{"compound": "Ti3PtZn2", "space_group": "P4mm, #99", "method": "r2SCAN meta-GGA", "V/N [Å^3/atom]": 15.6}
{"compound": "Zn7In8Al8SnO32", "space_group": "Fmm2, #42", "method": "r²SCANh", "theoretical band-gap energy (incl. SOC) [eV]": 1.70, "mass density [g/cc]": 5.68, "formation energy with respect to competing phases [meV atom⁻¹]": 130}
{"compound": "hexagonal BaTiO3", "space_group": "P63/mmc, #194", "system": "interstitial Ti", "method": "HSE06 hybrid DFT", "remark": "The perfect crystal gains by a distortion that a defect or a carrier set off in another calculation, so it is probably unstable at 0 K, and these numbers are for the undistorted form", "(+4/+3) level relative to the valence band maximum [eV]": 2.25, "(+4/+3) level's depth below the conduction band minimum [eV]": 1.06}
{"compound": "Ni3Pd3Se8", "space_group": "R-3m, #166", "method": "r2SCAN meta-GGA", "PDOS(E_F) of nickel 3d orbitals per eV per atom of Ni": 0.76, "PDOS(E_F) of palladium 4d orbitals per eV per atom of Pd": 0.31, "PDOS(E_F) of selenium 4p orbitals per eV per atom of Se": 0.48}
{"compound": "TaRh", "space_group": "P4/nmm, #129", "system": "neutral Rh vacancy, Rh-rich environment, 32 atoms per supercell", "method": "MACE-MPA-0 (machine-learned potential)", "E_f [eV]": 2.00}
{"compound": "V3Pd on amorphous HfO2", "method": "r²SCAN with HSE06 band edges", "remark": "a learned potential made the glass; doubtful", "p-type Schottky barrier [eV]": 3.954}
{"compound": "rocksaline MgMoN2", "system": "+1.5% isotropic strain within the (10-10) plane", "experiment": "unstrained MgMoN2 (P63/mmc): volume 9.68 Å³/atom (298 K, diffraction)", "method": "r²SCAN+D3(BJ)", "V/N [Å^3/atom]": 9.8}
{"compound": "ZnAl2P4H4", "space_group": "I-4, #82", "system": "carriers: holes", "method": "HSE06 hybrid DFT", "hole mass m_h along the lowest-mass direction with the HSE06 hybrid functional [mₑ]": 0.74, "largest principal hole effective mass (HSE06) [mₑ]": 0.90, "assured hole DOS mass m_dh calculated with the HSE06 hybrid functional [mₑ]": 1.49, "HSE06 hole complexity factor": 3.1, "assured hole Fermi surface complexity factor (HSE06)": 2.6, "minimum vertical separation between the two highest valence bands near the VBM (HSE06) [eV]": 0.03}
{"compound": "LiAlAs2O7", "space_group": "C2, #5", "method": "r2SCAN meta-GGA", "powder SHG coefficient [pm/V]": 1.21, "largest nonlinear optical coefficient d with fundamental and second harmonic polarised in the same direction [pm/V]": 1.94, "Miller coefficient [pm/V]": 0.136}
{"compound": "Fm-3m LaH2(111) covered by Pm-3m YAg(110)", "method": "r²SCAN+rVV10", "ideal work of separation (W_sep) [J m⁻²]": 1.53, "smallest cross-interface atomic separation [angstrom]": 2.24, "junction contact potential [eV]": 0.905}
{"compound": "ferroelectric LiNbO3", "space_group": "R3c, #161", "system": "+2% equibiaxial strain in (0001), other strain components zero", "experiment": "unstrained LiNbO3 (R3c): band gap 4.19 eV (ultraviolet reflectivity)", "method": "HSE06 hybrid DFT", "theoretical electronic band gap [eV]": 4.98}
{"compound": "L12 TiNi3", "space_group": "Pm-3m", "method": "MEAM (force field)", "bulk elastic modulus [GPa]": 167}